Computed values

Formula; Symmetry; System; expt.; Functional; Remark; Enthalpy of formation [eV/atom]
MgAlRhO4; Fd-3m; statistically disordered mixed crystal; -; DFT-r2SCAN; -; -2.38
HfVO4; I-4m2; -; -; DFT-r2SCAN; -; -3.18
Ba3Zn2Sn2; C2/m; -; -; DFT-r2SCAN; -; -0.54
La6RuIr2Au; R3; -; -; DFT-r2SCAN; -; -0.60
C24H14N2O2Se2; P2_1/c; -; -; revTPSS; doubtful: it includes the strain energy of another functional's geometry; -0.02
Ru4NiPdAl4; Amm2; -; -; DFT-r2SCAN; -; -0.46
Sc4Zr3TiIn4; C2/m; -; -; PET-OMat-S (machine-learned potential); -; -0.29
C15 PuNi2; Fd-3m; -; -; MACE-MPA-0 (machine-learned potential); -; -0.36
Ba2SrCd2; P-3m1; -; -; DFT-r2SCAN; -; -0.24
Ag4Cu5; C2/m; -; -; r2SCAN-L; doubtful: it includes the strain energy of another functional's geometry; 0.07
Pt3Sn; Fm-3m; -; Pt3Sn (Pm-3m): formation enthalpy = -200 kJ/mol (at 298 K, by direct calorimetry); OFR2; -; -0.22
Zn2Sn2Sb3P; C2; -; -; r2SCAN+rVV10; -; -0.11
Ra2HIO6; Cm; -; -; DFT-r2SCAN; -; -1.70
LaWN3; Pna21; -; -; DFT-HSE06; -; -1.02
CsErCdTe3; Cmcm; -; -; HSE06+D3; -; -1.25
Sr2LaSi4; Immm; -; -; DFT-r2SCAN; -; -0.59